Sc₂GaSn₃ (space group I4₁/amd, tetragonal) | r2SCAN | heat of formation: -0.47 eV/atom
α-TeO2 (space group P41212) | BLYP | heat of formation: -0.94 eV/atom [observed: formation enthalpy = -322.7 kJ/mol (298.15 K)]
Sr₅P₂O₂ (space group Cmcm, orthorhombic) | r2SCAN | heat of formation: -2.01 eV/atom
Mn₃AuN (space group P4̄m2, tetragonal) | SevenNet-0 (machine-learned potential) (remark: doubtful) | heat of formation: -0.19 eV/atom
half-Heusler ErAuPb | r2SCAN | heat of formation: -0.81 eV/atom
FeWO₃N (space group P1̄, triclinic) | r2SCAN+U | heat of formation: -1.43 eV/atom
IrGa₂ (space group Fddd, orthorhombic) | r2SCAN+rVV10 | heat of formation: -0.35 eV/atom
K₄Ba₁₀CuNb₁₅O₅₀ (space group P2/m, monoclinic) | r2SCAN | heat of formation: -3.00 eV/atom
LiAsSe2 (space group Cc) | r2SCAN | heat of formation: -0.64 eV/atom
RaCrF₆ (space group R3̄m, rhombohedral) | PBEsol | heat of formation: -3.07 eV/atom
HfNb₃C₃Si (space group R3m, rhombohedral) | MACE-MPA-0 (machine-learned potential) | heat of formation: -0.65 eV/atom
ZrWCoSi2 (space group I-4m2) | HSE06 (remark: doubtful) | heat of formation: -0.41 eV/atom
HfNbC2 (space group P63/mmc) | r2SCAN | heat of formation: -0.82 eV/atom
La₃LuO₆ (space group P3m1, trigonal) | LAK (remark: doubtful: it includes the strain energy of another functional's geometry) | heat of formation: -3.76 eV/atom
Rb₄PtP₂ (space group R3̄m, rhombohedral) | r2SCAN+rVV10 | heat of formation: -0.47 eV/atom
Au₃Cd (space group Pm3̄m, cubic) | r2SCAN | heat of formation: -0.15 eV/atom
CuNbN2 (space group R-3m) | SCAN | heat of formation: -0.57 eV/atom
SrAlN (space group P4/nmm) | MACE-MPA-0 (machine-learned potential) | heat of formation: -0.69 eV/atom
La₇Rh₂Te₂ (space group Cm, monoclinic) | r2SCAN | heat of formation: -0.96 eV/atom
Zn₅GaAl₂ (space group Pbam, orthorhombic) | r2SCAN | heat of formation: 0.05 eV/atom
Pd₈Te (space group I4/mmm, tetragonal) | r2SCAN | heat of formation: -0.13 eV/atom
Si₃GeSn₂ (space group P3m1, trigonal) | MACE-MPA-0 (machine-learned potential) | heat of formation: 0.13 eV/atom
TcC3O3Cl (space group I-43m) | r2SCAN+rVV10 | heat of formation: -0.90 eV/atom
ZnInSb₂Se₄S₂ (space group P2₁/m, monoclinic) | r2SCAN+rVV10 | heat of formation: -0.44 eV/atom
VOSe (space group C2/m, monoclinic) | r2SCAN+rVV10 | heat of formation: -1.62 eV/atom
beta-RbCuC₂ | r2SCAN | heat of formation: 0.24 eV/atom
Pd₃Al₂ (space group I4/mmm, tetragonal) | r2SCAN | heat of formation: -0.85 eV/atom
chromium gallium carbide (space group R3m, rhombohedral) | r2SCAN | heat of formation: -0.07 eV/atom
Fr₂FeF₆ (space group I4/mmm, tetragonal) | r2SCAN+U | heat of formation: -2.64 eV/atom
Sn₅CdSe₆ (space group C2/m, monoclinic) | BEEF-vdW (remark: doubtful: it includes the strain energy of another functional's geometry) | heat of formation: -0.44 eV/atom
Li₂CdSiS₄ (space group I4̄, tetragonal) | PBEsol | heat of formation: -1.00 eV/atom
TiIrO₄ (space group Pc, monoclinic), no spin | r2SCAN | heat of formation: -2.07 eV/atom